Benchmark for cubic Y2O3 (Ia-3)

Lattice thermal conductivity at 300 K. Calculations give 13 W/(m K) with r2SCAN, 13.2 W/(m K) with Boltzmann equation in r²SCAN, 12.93 W/(m K) with Boltzmann equation in the hybrid HSE06, by the Boltzmann equation in HSE06, 3.5 W/(m K) with Slack's formula on r²SCAN's elastic constants, 12.9 W/(m K) with Boltzmann equation in the hybrid HSE06 and 12.58 W/(m K) with Boltzmann equation in PBEsol. Experiment gives 13 W/(m K) (thermal conductivity, bixbyite, 300 K), 14 W/(m K) (thermal conductivity, cubic, polycrystal, 300 K) and 13.6 W/(m K) (thermal conductivity, 295 K).

Thermal expansion at 300 K. Calculations give 6.5 10⁻⁶/K with r²SCAN, quasi-harmonic to first order and 6.5 10⁻⁶/K with r2SCAN. In the lab it is 7.1 10⁻⁶/K (cubic, ceramic, mean, up to 1000 C, in argon, quartz dilatometer).

Heat capacity at 300 K. Calculations give 102 J/(K mol Y2O3) with r2SCAN and 102 J/(K mol Y2O3) with r²SCAN, quasi-harmonic to first order, at constant pressure, with the electrons' part, if any. Experiment gives 102 J/(mol K) (heat capacity, bixbyite, 300 K).